Computed values

ThPa2O6 in P-3m1; DFT-r2SCAN; bare plasma frequency ωpl 1.46 eV; vF,rms 2.02 ×10⁵ m/s; product of electrical resistivity ρ and carrier mean free path λ 51.1 ×10⁻¹⁶ Ω m²; lowest free-carrier plasma energy 0.38 eV; maximum plasma frequency 1.76 eV; ρλ product along the best axis 34.8 ×10⁻¹⁶ Ω m²
In2Ga2Se3Te in Pm, sheet, 2 layers; vdW-DF (remark: doubtful); surface electron affinity (EA) 4.85 eV
AgCuZnSiTe4 in I-4, Cu vacancy, in the growth that favours it most; r2SCAN+rVV10 with HSE06 band edges; formation energy at the VBM for charge state 0 0.24 eV; formation energy at the VBM for charge state -1 0.28 eV
B1 SrS; r2SCAN+D3(BJ)-ATM; average high-frequency dielectric constant 4.295; directionally averaged long-wavelength refractive index 2.072; birefringence (ne − no) 0.000 [observed: electronic permittivity = 4.36 (rock-salt), refractive index = 2.107 (at 589 nm, tabulated sodium D-line value)]
LiPd6Si4 in P-6m2; DFT-r2SCAN; interband imaginary permittivity ε″ at 0.5 eV 56; interband imaginary permittivity ε″ at 0.75 eV 40; interband imaginary permittivity ε″ at 1 eV 48; interband imaginary permittivity ε″ at 1.25 eV 33; interband imaginary permittivity ε″ at 1.5 eV 20; interband imaginary permittivity ε″ at 2 eV 15
Ta₇NbN₈ (tantalum niobium nitride) in No. 187; DFT-HSE06; calculated energy band gap 0.00 eV
amorphous GeSeS (atomic ratio Ge:Se:S = 14:19:67); r2SCAN+rVV10 (remark: a learned potential made the glass); mean Born charge of Ge 2.37 e; mean Born charge of S -0.47 e; mean Born charge of Se -0.10 e
RbKSiTeS₂ in No. 12; r2SCAN+rVV10; E_hull 27 meV per atom; atomization energy per atom 3.66 eV/atom; crystallographic density Dx 2.95 g/cc; spin-orbit-corrected formation energy per atom -1.117 eV/atom
VO₂ (vanadium oxide) in No. 128; r2SCAN+U; crystallographic density Dx 4.04 g/cc; signed distance to the hull of all other phases (positive above) 21 meV per atom [observed: VO2 (P21/c): density = 4.65 g/cm³]
LiBa₂ReN₄ (lithium barium rhenium nitride) in No. 11, at T = 600 K; DFT-r2SCAN; lattice thermal conductivity along the a axis within a single 100 nm grain 1.1 W/mK; b-axis lattice thermal conductivity of a single 100 nm grain 1.8 W/mK; κL along c in a single 100 nm grain 1.1 W/mK
LaAu2 in P6/mmm; DFT-r2SCAN; bulk modulus B 84 GPa
beta-Si₃N₄, pair made of antisite Si on the N sublattice and a C dopant on a N site; DFT-HSE06; metastable E(+/0) - E_VBM 0.83 eV; metastable E_CBM - E(+/0) 4.95 eV; metastable E(0/-) - E_VBM 5.49 eV; metastable E_CBM - E(0/-) 0.28 eV; metastable E(-/2-) - E_VBM 3.62 eV; metastable E_CBM - E(-/2-) 2.15 eV
Rb₂TaNiS₄ (rubidium tantalum nickel sulfide) in No. 70; r2SCAN+rVV10; CBM effective mass 9.10 m_0
RbLiSnCl6 in P312, at 1 GPa; r2SCAN+D3(BJ); static relative permittivity 5.4
Sr₂Pd₃BiSb₄ (strontium palladium bismuth antimonide) in No. 115; r2SCAN+rVV10; N(EF) including spin-orbit coupling 0.38 per eV per atom
GaAsSb (56.25% Sb)/AlGaSb (18.75% Al), (001) orientation, at the in-plane lattice constant of InAs₀.₅P₀.₅; HSE06+SOC; CBO (Al₀.₁₈₇₅Ga₀.₈₁₂₅Sb relative to GaAs₀.₄₃₇₅Sb₀.₅₆₂₅) 0.523 eV; VBO (GaAs₀.₄₃₇₅Sb₀.₅₆₂₅ relative to Al₀.₁₈₇₅Ga₀.₈₁₂₅Sb) -0.192 eV; calculated bandgap of GaAs₀.₄₃₇₅Sb₀.₅₆₂₅ 0.522 eV; calculated bandgap of Al₀.₁₈₇₅Ga₀.₈₁₂₅Sb 0.853 eV
V₆RhPd intermetallic in No. 200; DFT-HSE06; bulk modulus B 235 GPa
TbCuSb2 in P4/nmm; DFT-r2SCAN; crystallographic density Dx 8.47 g/cc
BaErCuS₃ (barium erbium copper sulfide) in No. 63, at T = 600 K; DFT-r2SCAN; lattice thermal conductivity along the a axis within a single 100 nm grain 1.6 W/mK; b-axis lattice thermal conductivity of a single 100 nm grain 0.75 W/mK; κL along c in a single 100 nm grain 1.1 W/mK
LaTaSi (lanthanum tantalum silicide) in No. 129; DFT-r2SCAN; cell volume per atom 23.3 Å^3/atom
α-BaZrF₆, neutral missing F atom, lattice site 4e, (x, y, z) = (0.43, 0.6, 0.86), at the F-rich chemical potential; DFT-r2SCAN; energy of formation 6.21 eV
SmRh₃C (samarium rhodium carbide) in No. 221; DFT-r2SCAN; electron-phonon resistivity at 300 K 22.0 uOhm cm
C₉H₁₀ClFO₂S in No. 2; r2SCAN+rVV10; sulfur electric field gradient (Vzz) -19.1 ×10²¹ V/m²; η of the EFG at S 0.32; magnitude of e²qQ/h at the S site 32.0 MHz; max. NQR freq. (S) 16.3 MHz; chlorine electric field gradient (Vzz) 34.7 ×10²¹ V/m²; η of the EFG at Cl 0.03
GdRu₂B₂ (gadolinium ruthenium boride) in No. 70, (010)-oriented surface, 8.9 Å thin film; HSEsol (remark: doubtful: it includes the strain energy of another functional's geometry); γ_surf 2.37 J/m2
ScIrPtSn intermetallic in No. 216; DFT-r2SCAN; volume-specific absorption cross-section σ_abs/V of a small sphere in H₂O (400–700 nm) 16 μm²/μm³; volume-specific absorption cross-section σ_abs/V of a small sphere in H₂O (700–1350 nm) 8.0 μm²/μm³
Mg₂MnF₆ (magnesium manganese fluoride) in No. 162, temperature: 300; Boltzmann equation in r2SCAN+U; average phonon linewidth-to-frequency ratio at 300 K from the Boltzmann transport equation with r2SCAN+U 1.66 %; coherence fraction κC/κL at 300 K (r2SCAN+U, BTE) 5.01 %
KCrSe2 in R-3m; DFT-r2SCAN; max. phonon frequency 274 cm⁻¹; highest longitudinal-optic mode frequency at the Brillouin zone centre 272 cm⁻¹; average phonon frequency ⟨ω⟩ 157 cm⁻¹; ΘD from the first moment of the phonon DOS 301 K; largest phonon band gap 0 cm⁻¹; zero-point energy (ZPE) 29.2 meV per atom
InGaAs (37.5% In)/InGaAs (50% In), (001) orientation, at the in-plane lattice constant of In₀.₅Ga₀.₅As; HSE06+SOC; CBO (In₀.₅Ga₀.₅As relative to In₀.₃₇₅Ga₀.₆₂₅As) -0.000128 eV; VBO (In₀.₃₇₅Ga₀.₆₂₅As relative to In₀.₅Ga₀.₅As) 0.0452 eV; calculated bandgap of In₀.₃₇₅Ga₀.₆₂₅As 0.636 eV; calculated bandgap of In₀.₅Ga₀.₅As 0.681 eV
Li₃MnFe₂(BO₃)₃ in No. 1; r2SCAN+U shifted to the HSE06 gap; long-wavelength limit of the optical refractive index n∞ 1.74; electronic dielectric constant 3.04; refractive index n (λ = 589 nm) 1.77; zero-frequency electronic birefringence Δn(0) 0.045; optical anisotropy Δn (589 nm) 0.047; Abbe coefficient 41
LaCoP (lanthanum cobalt phosphide) in No. 109; DFT-r2SCAN; bare plasma frequency ωpl 0.75 eV; vF,rms 1.43 ×10⁵ m/s; product of electrical resistivity ρ and carrier mean free path λ 156 ×10⁻¹⁶ Ω m²; lowest free-carrier plasma energy 0.55 eV; maximum plasma frequency 1.04 eV; ρλ product along the best axis 94.4 ×10⁻¹⁶ Ω m²
LiBaOH in No. 129; r2SCAN+D4 (remark: without LO-TO splitting); highest Γ-point phonon frequency 936 cm⁻¹
sudovikovite (PtSe₂); rev-vdW-DF2; electronic DOS in a window of about ±0.2 eV centered on the Fermi energy 0.278 states/eV per atom; average Fermi velocity 4.367 10⁵ m/s